r²SCAN+D3(BJ) gives α-tetrathiafulvalene (C6H4S4) (+1.5% biaxial strain in the (001) plane) a volume of 13.8 Å³/atom. As measured, unstrained C6H4S4 (P21/c) has a volume of 13.85 Å³/atom (98 K, diffraction).
r2SCAN predicts that HfPd9Sb2 (P4/mmm) has an imaginary part of the interband dielectric function at 3 eV of 15 and an imaginary part of the interband dielectric function at 5 eV of 7.6.
PBEsol+DMFT gives Ga2CoFeMn2Mo2 (P-4m2) a highest long-lived on-site d-electron moment in the paramagnetic (PM) phase of 0.455 μB, an instantaneous d-shell moment (maximum over sites) of 1.939 μB and a quasi-particle mass in units of the bare band mass of 1.560.
r²SCAN+U predicts that Ni3Nd4O8 (I4/mmm) has a Ni–O nearest-neighbor distance of 1.99 angstrom and a Nd–O nearest-neighbor distance of 2.33 angstrom.
r2SCAN gives the (01-1) facet of BeMn11MgCa5P12 (P1) (remark: may be polar) a surface formation energy of 1.10 J/m2.
r²SCAN+rVV10 gives guanine (C5H5N5O) a formation energy per atom of -0.25 eV/atom.
MACE-MPA-0 (machine-learned potential) gives NbTaSr2N2O4 (I4) a volume of 13.6 Å³/atom.
HSE06 gives ZnFeSi4O10 (P4/ncc) a calculated lowest direct bandgap of 4.25 eV.